Calculated properties

Ca$_2$NiWO$_6$ in P2$_1$/c, No. 14
functional: B3PW91
calculated largest spacing between adjacent energy levels near the Fermi level: 4.109 eV
calculated HOMO-LUMO energy gap ΔE$_{HL}$: 4.109 eV
highest spin magnetic moment among all atomic sites: 1.709 Bohr magnetons
observed: ordered moment = 1.94 μB (for Ni, at 10 K, by neutron diffraction, on a powder)

Fr4TiSe4 in I-42m, neutral Se vacancy, 36-atom cell
functional: HSE06 hybrid DFT
calculated largest spacing between adjacent energy levels near the Fermi level: 1.830 eV
calculated HOMO-LUMO energy gap ΔE$_{HL}$: 0.964 eV